Computed values

compound, symmetry, system, functional, remark, result, experiment
Sc₄C₃, I4̄3d, -, HSE06, -, calculated least direct gap 1.03 eV; density 3.85 g/cm³; energy above competing phases -39 meV/atom, -
hexagonal close-packed Lu, -, 2 GPa, PBEsol, -, lowest optical phonon at the zone centre (negative if imaginary) 75.11 cm⁻¹; resistivity from phonons at 300 K (in the basal plane) 51.25 μΩ cm; resistivity from phonons at 300 K (along c) 23.88 μΩ cm; electron-phonon coupling constant λ 0.600; electrons' mean free path at 300 K 2.696 nm, "Lu (P63/mmc) at ambient pressure: resistivity = 76.6 μΩ cm (in the basal plane, 295 K, handbook value), resistivity = 34.7 μΩ cm (along c, 295 K, handbook value), electron–phonon coupling constant = 0.31"
Th₂SbN₂, Cmce, -, PBE, -, density 8.76 g/cm³; energy above competing phases -182 meV/atom; cohesive energy 6.69 eV/atom, "Th2SbN2 (U2N2Sb type, I4/mmm): density = 9.17 g/cm³ (X-ray density)"
AlN, F-43m, -, GW (G0W0 from PBE), -, calculated band gap 4.7 eV, "band gap = 5.34 eV (zinc blende, indirect)"
BaTc2P2, I4/mmm, -, r2SCAN, -, calculated band gap 0.0 eV, -
CuBi2ScSe5, P3m1, -, PET-OMAD-S (machine-learned potential), doubtful: it includes the strain energy of another functional's geometry, energy of formation -0.6 eV per atom, -
Ti₃Ta₄Ru₇, R3̄m, -, PBE, -, volume 15 Å³ per atom, -
Li₂BiSe₂Br, P3̄m1, -, "PBEsol, quasi-harmonic to first order", -, mean linear thermal expansion at 300 K by PBEsol 35.6 10⁻⁶/K; mean Grüneisen parameter at 300 K by PBEsol 2.08; thermal pressure coefficient at 300 K by PBEsol 3.65 MPa/K, -
Sr3Ir4Zn8, I4/mmm, -, r2SCAN+rVV10, -, density 8.92 g/cm³; energy above competing phases 75 meV/atom; cohesive energy 3.58 eV/atom; states at Fermi level 0.36 per eV per atom, -
SbBO₃, P2₁/c, -, PBEsol, -, "electronic permittivity 3.81; lowest optical vibration at Γ 41 cm⁻¹; highest vibration at Γ, with the longitudinal shift 1444 cm⁻¹; mean frequency of the polar vibrations 102 cm⁻¹", -
LiSbO2, C2/c, -, "an independent-particle absorption spectrum (r2SCAN+rVV10, shifted to HSE06's gap)", -, birefringence at 589 nm 0.183; refractive index at 589 nm 2.10; calculated height of the onset of absorption above the band gap 0.32 eV, -
LaCoN₃, C2/m, -, r2SCAN, -, density 5.07 g/cm³; energy above competing phases 36 meV/atom; cohesive energy 5.21 eV/atom, -